Simulation summary

Within r2SCAN meta-GGA, Ir1 Ti1 in Cmmm (biaxial ε_∥ = -0.75%, (001) plane) is found to have a lowest optical-branch frequency at the BZ center (negative for an imaginary mode) of 102.5 1/cm.
O8 Sn3 Zn2 in C2/m was studied in r²SCAN + SOC, where its VB spin splitting equals 0.00 meV, its linear-in-k valence-band spin-splitting parameter equals 0.00 eV Å, its energy separation of the spin-split conduction bands equals 0.00 meV and its linear spin-splitting coefficient of the conduction band equals 0.00 eV Å.
Within r2SCAN meta-GGA, C4 Fe1 Y2 in Ibam is found to have an incompressibility of 150 GPa.
Within r²SCAN+rVV10, amorphous Ag22Ge7Se48S23 (remark: a learned potential made the glass) is found to have a material density of 5.031 g/cm3, a Young's modulus of 25.850 GPa, a mean coordination number (MCN) of 3.353, an average bond distance of 2.523 Å and a formation energy per atom of -0.013 eV per atom.
Within r2SCAN meta-GGA, Ag1 Nb1 O8 P2 in C2/m is found to have a frequency of the strongest IR mode of 897 1/cm, a maximum IR mode intensity of 4405 km/mol, a total infrared absorption intensity of 16025 km/mol and an ω_LO,max of 1272 1/cm.
C11H11N3S2 in P-1 was studied in r²SCAN+rVV10, where its m_e* equals 5.70 m0.
full-Heusler Ru₂TaGa was studied in r2SCAN meta-GGA, where its calculated energy gap equals 0.00 eV.
Al2 In1 N3 in Cmc2₁ was studied in HSE06 hybrid DFT, where its calculated energy gap equals 2.77 eV.
Within r²SCAN+U, SrCo2SbF8 in P-1 is found to have a C11 of 96.9 GPa, a C12 of 44.0 GPa, a C13 of 52.6 GPa, a C22 of 113 GPa, a C23 of 36.4 GPa and a C33 of 100 GPa.
Ba1 Mn1 Se3 Zn1 in Cmcm (evaluated at temperature T = 300 K) was studied in r²SCAN+rVV10, where its κ_L along a in a single 100 nm grain equals 1.5 W/(m K), its intragrain lattice thermal conductivity along b for a grain size of 100 nm equals 0.79 W/(m K) and its lattice contribution to the thermal conductivity along c within one grain of size 100 nm equals 0.75 W/(m K).
Within r2SCAN meta-GGA, tin-119 Mössbauer spectra of In1 Sn1 Y1 in P3m1 is found to have a chemical isomer shift of tin relative to SnO₂ or CaSnO₃ of 1.92 mm/s, a ΔE_Q(Sn) of -0.15 mm/s, an electric field gradient V_zz at Sn of 1.79 ×10²¹ V/m² and a η of the EFG at Sn of 0.00.
Hg1 Li1 Rb1 Se2 in I4̄m2 was studied in SevenNet-0 (machine-learned potential) (remark: without LO-TO splitting), where its top zone-centre optical mode equals 245 1/cm.
Within r2SCAN meta-GGA, N2 P1 U2 in P3̄m1 is found to have a U local moment of 1.26 μ_B, a P local moment of -0.11 μ_B and a N local moment of -0.12 μ_B. Measurements on N2 P1 U2 (P-3m1) find an ordered moment of 1.7 μB (for U, 4 K, neutron diffraction).
Ba1 Sr1 Zn1 in I4mm was studied in r2SCAN meta-GGA, where its dip position in the reflection spectrum equals 740 nm and its reflectivity at the dip wavelength equals 56 %.
Within r2SCAN meta-GGA, Ba1 Ni1 Si1 in Pnma is found to have a NN Ni–Si separation of 2.23 Å and a NN Ba–Ni separation of 3.17 Å.
Within r2SCAN meta-GGA, Co2 Sc8 Sn1 in C2/m is found to have a modulus of the Co atomic spin moment with SO coupling of 0.82 μ_B.